We ran r2SCAN meta-GGA on Y2TiIr3 (P63/mmc) and found that its imaginary part of the dielectric constant due to interband transitions at 0.5 eV is 88, its imaginary part of the dielectric constant due to interband transitions at 0.75 eV is 45, its imaginary part of the dielectric constant due to interband transitions at 1 eV is 28, its imaginary part of the dielectric constant due to interband transitions at 1.25 eV is 26, its imaginary part of the dielectric constant due to interband transitions at 1.5 eV is 25 and its imaginary part of the dielectric constant due to interband transitions at 2 eV is 24.

We ran r2SCAN meta-GGA on ZrAl2Si (I-4m2) and found that its mean Bader charge on zirconium atoms is 0.91 e, its mean Bader charge on aluminum atoms is 0.39 e and its mean Bader charge on silicon atoms is -1.69 e.

When V2N (P42/mnm) is calculated with PBEsol+DMFT, the largest local d moment surviving at long times in the paramagnet is 0.251 Bohr magnetons, the instantaneous d-shell moment (maximum over sites) is 1.829 Bohr magnetons and the ratio of the quasiparticle effective mass to the band mass is 1.346.

We ran r2SCAN+rVV10 with HSE06 band edges on delafossite PtCoO2(0001)/trigonal ZrS2(0001) (remark: this method failed a lab check: a barrier's change between two metals on one substrate) and found that its Schottky barrier to the conduction band is 0.32 eV and its Schottky barrier to the valence band is 1.35 eV.

We ran r2SCAN+rVV10 with HSE06 band edges on cubic LuPd(111)/hexagonal AlN(11-20), fit 2 (remark: this method failed a lab check: a barrier's change between two metals on one substrate) and found that its Schottky barrier to the conduction band is 2.82 eV and its Schottky barrier to the valence band is 2.82 eV.

We ran r2SCAN meta-GGA on YZnGa (P-6m2) and found that its optical dielectric constant (real part, 633 nm) is -4.1 and its optical dielectric constant (imaginary part, 633 nm) is 12.

We ran r2SCAN+rVV10 on Rb2InBiH (P21/m) and found that its calculated electronic band gap E_g with SOC included is 0.00 eV.

We ran HSE06 hybrid DFT on Ba5Fe3F19 (I4/m) and found that its calculated energy gap is 4.71 eV.

When HfTiRuPtSb2 (Cc) is calculated with r2SCAN+rVV10, the cell volume per atom is 20.0 Å³ per atom.

When ZrIr3Si2 (C2/m) is calculated with r2SCAN meta-GGA, the minimum Ir–Si interatomic distance is 2.27 Å, the minimum Zr–Ir interatomic distance is 2.92 Å and the minimum Zr–Si interatomic distance is 2.93 Å.

When Fe3Si (Fm-3m) is calculated with r2SCAN0, the Fe spin moment is 3.09 Bohr magnetons. Measurements on it find an ordered moment of 2.15 μB (Cu2MnAl type, for Fe, Fe II site).

When a bilayer with LaOBr on top of HgI2 is calculated with r2SCAN+rVV10 with HSE06 band edges, the CBM of LaOBr relative to HgI2 is 1.55 eV.

When Ca2ScRh4As3 (P-4m2) is calculated with r2SCAN meta-GGA, the Ca-site V_zz is 0.95 ×10²¹ V/m², the asymmetry parameter η of the Ca EFG tensor is 0.27, the absolute value of eQV_zz/h at the calcium nucleus is 0.934 MHz, the highest zero-field quadrupole resonance frequency of the Ca nuclei is 0.199 MHz, the Sc-site V_zz is 1.55 ×10²¹ V/m² and the asymmetry parameter η of the Sc EFG tensor is 0.00.

When tetragonal BaTiO3 (P4mm) is calculated with r2SCAN meta-GGA, the E_f is -3.42 eV atom⁻¹. Experiment gives it a formation enthalpy of -1659.8 kJ/mol (298 K).

We ran DFT (PBEsol) on NbNi2Si2 (I4/mmm) and found that its bulk elastic modulus is 209 GPa.

We ran HSE06 hybrid DFT on NbRu6Si5 (Cmmm) and found that its near-Fermi-level density of states (DOS, window half-width ≈ 0.4 eV) is 0.391 states/eV per atom.

When Ag2PbNpCl8 (P-1) is calculated with r2SCAN+U, the mean Bader charge on silver atoms is 0.61 e, the mean Bader charge on lead atoms is 1.36 e, the mean Bader charge on neptunium atoms is 2.34 e and the mean Bader charge on chlorine atoms is -0.61 e.

We ran r2SCAN meta-GGA on 6H-perovskite Ba3FeIr2O9 and found that its modulus of the Fe atomic spin moment with SO coupling is 3.80 Bohr magnetons, its modulus of the Ir atomic spin moment with SO coupling is 0.64 Bohr magnetons and its total m_s (with SOC) is 7.60 μB per formula unit.

When MnVCo6Ga4 (C2/m) is calculated with GAM (remark: doubtful), the calculated energy gap is 0.00 eV.

When α-CrPO4 is calculated with r2SCAN+U, the cell volume per atom is 11.9 Å³ per atom. When it is measured, the volume is 11.74 Å³/atom (diffraction).

When a neutral Al-on-Mo antisite in MoCuAl2 (Cmmm) (32-atom cell) is calculated with DFT-LDA, the near-Fermi-level density of states (DOS, window half-width ≈ 0.4 eV) is 0.394 states/eV per atom.

We ran r2SCAN meta-GGA on Zr4Co3Ga16 (P4/mmm) and found that its 450 nm reflectance is 51 %, its 550 nm reflectance is 52 %, its 633 nm reflectance is 56 % and its 650 nm reflectance is 56 %.

When corundum-type Mg4Ta2O9 (ion: Mn2+) is calculated with a hybrid's calculation of manganese's light (HSE06 ΔSCF on r2SCAN+U's structure, scaled to measurement), the emission energy E_em of Mn²⁺ is 1.631 eV.

We ran r2SCAN+rVV10 on Cs3TlCe2Se6 (C2/m) and found that its splitting of the top two valence bands is 0.59 eV.